Computed values

Crystal & Space group & System & measured & Theory & Remark & Result \\
\hline
MnNiPt & Pnma & - & - & PBE & - & volume 13.3 Å³ per atom \\
MoSiC2 & R3m & - & - & r2SCAN & - & lattice constant a 3.105 Å; lattice constant c 16.68 Å; density 5.295 g/cm³; mean distance to the nearest neighbour 1.929 Å \\
TlGeI₂Cl & Pc & - & - & r2SCAN with spin-orbit coupling & - & spin splitting at the valence edge in r2SCAN 2 meV; Rashba coefficient of the valence edge in r2SCAN 0.22 eV Å; share of the valence edge's spins on one axis in r2SCAN 60 %; overall share of the valence edge's spins on one axis in r2SCAN 60 %; spin splitting at the conduction edge in r2SCAN 80 meV \\
rhombohedral CH₃NH₃GeCl₃ & - & - & - & G₀W₀@HSE06 & - & least direct gap by G0W0 from HSE06 5.05 eV; excess of the least direct gap over the band gap by G0W0 from HSE06 0.00 eV \\
BeHg₃Te₄ & P-43m & - & - & PET-OMAD-S (machine-learned potential) & - & transverse speed of sound in a polycrystal 1.433 km/s; elastic Debye temperature 152.8 K \\
CsLa₃O₂N₂ & Cm & - & - & r2SCAN+rVV10 & - & computed least direct gap 1.21 eV \\
LaNdAl6 & P-6m2 & - & - & r2SCAN & 4f moments left out & magnetic moment 0.00 μB per atom \\
CsPt₂Al₂ & I4/mmm & - & - & r2SCAN+rVV10 & - & volume 25.1 Å³ per atom \\
Cs₄Mn₃F₁₂ & P2/m & - & - & r2SCAN+U & the magnetic order is undecided & largest atomic moment 4.24 μB; magnetisation 0.10 T; lead of parallel spins over the best other order -18 meV per magnetic atom \\
scheelite RbReO₄ & - & - & - & PBE & - & volume 20.3 Å³ per atom \\
ThRuC₂ & Amm2 & - & - & r2SCAN & - & magnetic moment 0.00 μB per atom \\
CsRh₂As₂ & I4/mmm & - & - & r2SCAN & - & density 6.76 g/cm³; energy above competing phases -142 meV/atom; cohesive energy 4.19 eV/atom; states at Fermi level 0.29 per eV per atom \\
PrMg₂ & I4/mmm & - & - & r2SCAN & - & formation energy -0.08 eV per atom \\
Föppl-structure LiO & - & at 3 gigapascals & LiO (P63/mmc) at ambient pressure: optical gap = 3.0 eV (powder, 295 K, UV/Vis diffuse reflectance) & HSEsol & - & computed smallest direct gap 4.427 eV \\
ordered Ga₀.₅Al₀.₅N & P3m1 & at the lattice parameters of InAlN₂ & - & PBEsol & - & computed band gap 1.58 eV \\
(001)-oriented PdInCl₇ surface & C222 & - & - & r2SCAN+rVV10 & - & surface ionization energy 8.02 eV \\
hcp Hf & P6₃/mmc & [0001]–[11-20] shear strain: +3% & - & PET-OMat-S (machine-learned potential) & - & energy relative to the unstrained cell 3.130 meV/atom; shear stress 1.518 GPa \\
ordered TlBiTe₀.₅Se₁.₅ & Cm & - & - & PET-OMAD-S (machine-learned potential) & - & formation energy -0.38 eV per atom \\
ScInN2 & P3m1 & +3.6% biaxial strain in the (0001) plane & - & PBEsol & - & elastic Debye temperature 436.1 K \\
CuSi₂P₃ & Cc & - & - & r2SCAN+rVV10 & - & density-of-states mass of the electrons 0.77 mₑ; electron mass in the lightest direction 0.18 mₑ; electron mass in the heaviest direction 4.25 mₑ; electrons' distance to the next band at their edge 0.71 eV; density-of-states mass of the holes 1.31 mₑ; hole mass in the lightest direction 0.25 mₑ \\
K₂PdAs₂ & Cmcm & - & - & r2SCAN+rVV10 & - & density 4.05 g/cm³; energy above competing phases -68 meV/atom; cohesive energy 3.09 eV/atom \\
monoclinic KClO₃ & P2₁/m & - & - & r2SCAN & - & field gradient Vzz at Cl -27.81 10²¹ V/m²; asymmetry η of the gradient at Cl 0.01; quadrupole resonance frequency of ³⁵Cl 27.47 MHz; quadrupole coupling of ³⁵Cl 54.93 MHz \\
TiPN₃ & Pmc2₁ & - & - & r2SCAN & - & hydrostatic piezoelectric coefficient 1.9 pC/N; least principal strain coefficient in a field along the polar axis -4.0 pC/N; largest piezoelectric shear coefficient 22.2 pC/N; largest coupling of a shear thickness vibration 8.8 % \\
KNbSe₂ & P6₃/mmc & - & - & DD-r2SCANH with spin-orbit coupling & - & computed band gap 1.39 eV \\